First-principles data

Compound	Space group	Case	experiment	Method	Volume [Å3/atom]
Er<sub>2</sub>S<sub>2</sub>Te	#71	-	-	HSE06+D3	27.8
AsSe<sub>3</sub>Tl<sub>3</sub>	#160	-	volume 28.50 Å³/atom (diffraction)	vdW-DF2	34.7
Pa<sub>3</sub>Si	#223	-	-	r2SCAN	23.5
Sc3NiPd2	P4/mmm	-	-	r2SCAN	17.1
MoNi<sub>2</sub>Ru	#25	-	-	r2SCAN	12.4
spinel MgO<sub>4</sub>Ti<sub>2</sub>	-	-1.2% [111] uniaxial strain	-	PET-OMAD-S (machine-learned potential)	10.7
CoCuAl2	I4/mmm	+2% uniaxial strain along [110]	-	TM	12.0
AgNiO<sub>5</sub>Y<sub>2</sub>	#14	-	-	r2SCAN+U	14.1
HfTiSe4	P2/m	-	-	r2SCAN+D3(BJ)+SOC	23.5
Pb₃ZnSTe₂Se	Pm	-	-	PBEsol	29.5
Au<sub>2</sub>Ca<sub>2</sub>La	#59	-	-	r2SCAN	29.2
AlIn<sub>31</sub>N<sub>32</sub>	#221	-	-	r2SCANh	12.3
CuIn<sub>3</sub>P<sub>2</sub>Te<sub>2</sub>	#115	-	-	r2SCAN	27.9
AgCa<sub>6</sub>Ga	#139	-	-	r2SCAN	33.5
MnP-type PW	#62	biaxially strained by -2% in the (010) plane	unstrained PW (Pnma): volume 14.39 Å³/atom (diffraction)	r2SCAN	14.2
Zr4NiCu	Cmmm	-	-	HSE06	18.9